First-principles data

hybrid DFT (HSE06) run on BaIn2O4 (barium indium oxide) (P6322) finished: calculated energy band gap = 2.82 eV [observed: BaIn2O4 (monoclinic, P21/c): band gap 2.8 eV (powder, diffuse reflectance)]
DFT (r2SCAN) run on Y-Cu compound Y8Cu (P-62m) finished: calculated energy band gap = 0.00 eV
WC run on HfTaO4 (hafnium tantalum oxide) (P4/nmm) finished: calculated energy band gap = 0.00 eV
DFT (PBEsol) run on Zr2InN (P63/mmc), -0.75% biaxial strain in the (0001) plane finished: calculated energy band gap = 0.00 eV
hybrid DFT (HSE06) run on CuGa2PN4 (I-42m) finished: calculated energy band gap = 2.45 eV
DFT (LDA) run on AgSn2Te3 (Immm), +3% uniaxial strain along [010] finished: calculated energy band gap = 0.00 eV
DFT (LDA) run on CsRbO2 (C2221), C2 order with 75% unlike pairs finished: calculated energy band gap = 2.12 eV
hybrid DFT (HSE06) run on Sc2TeS2 (Immm) finished: calculated energy band gap = 1.52 eV
hybrid DFT (HSE06) run on AgRuSbO6 (C2/c) finished: calculated energy band gap = 1.24 eV
DFT (PBEsol) run on Mo2GaC MAX phase finished: calculated energy band gap = 0.00 eV [observed: band gap 0 eV (a metal, no gap)]
hybrid DFT (HSE06) run on V-Cr-Ga compound VCr2Ga (P42/mmc) finished: calculated energy band gap = 0.00 eV
r2SCAN0 run on Y2MoO6 (yttrium molybdenum oxide) (C2/c) finished: calculated energy band gap = 4.60 eV
r2SCAN+rVV10 run on GeAs3 (R-3m) finished: calculated energy band gap = 0.00 eV
r2SCAN+D3 run on NaSi3BO8 (P-1) finished: calculated energy band gap = 6.09 eV
MGGAC run on C10H12N2O4 (P-1) finished: calculated energy band gap = 4.81 eV
hybrid DFT (HSE06) run on KCaTiCl6 (potassium calcium titanium chloride) (C2/c) finished: calculated energy band gap = 2.80 eV
TM run on CuAlF5 (Immm) finished: calculated energy band gap = 0.30 eV
rVV10 run on CS14 (R-3m), P = 6 GPa finished: calculated energy band gap = 1.95 eV
hybrid DFT (HSE06) run on Nb-Fe-Pd compound Nb2FePd (P4/mmm), (110) surface, t_film = 7.9 Å finished: calculated energy band gap = 0.00 eV
rMS-RPBEl run on GaAlSSe2 (Cc) finished: calculated energy band gap = 2.67 eV
hybrid DFT (HSE06) run on La-Ir-Pd compound LaIrPd (Imma), ε_biax = +4.5% in the (001) plane, all other strains zero finished: calculated energy band gap = 0.00 eV
DFT (PBEsol) run on Pd-Sn compound Pd5Sn7 (I4mm), [100] axis strained uniaxially by -1.5% finished: calculated energy band gap = 0.00 eV
MN15 run on C14H16Cu2N8S4 (P-1), at 1 GPa finished: calculated energy band gap = 3.43 eV
DFT (PBEsol) run on Ba-Cu-In-Sn compound BaCuInSn2 (Imm2), using the BaPtInSn2 cell parameters finished: calculated energy band gap = 0.00 eV
hybrid DFT (HSE06) run on NaAgSn2F10·2H2O (P1) finished: calculated energy band gap = 4.04 eV
HISS run on Mo2N3 (molybdenum nitride) (Cm), (010) surface, t_film = 4.3 Å finished: calculated energy band gap = 0.52 eV
hybrid DFT (HSE06) run on LaRh2SnSb (P4/nmm) finished: calculated energy band gap = 0.00 eV
DFT (r2SCAN) run on Mn-Au compound MnAu3 (Pm-3m) finished: calculated energy band gap = 0.00 eV
r2SCAN+rVV10 run on SrCaPo2 (R-3m) finished: calculated energy band gap = 1.80 eV
hybrid DFT (HSE06) run on Rb2GaF5 (P4/mmm) finished: calculated energy band gap = 7.95 eV
hybrid DFT (HSE06) run on Bi2Fe3.5Al0.5O9 (Pbam), random alloy finished: calculated energy band gap = 3.56 eV
r2SCAN+rVV10 run on Ag2ScSbO5 (P-1) finished: calculated energy band gap = 1.22 eV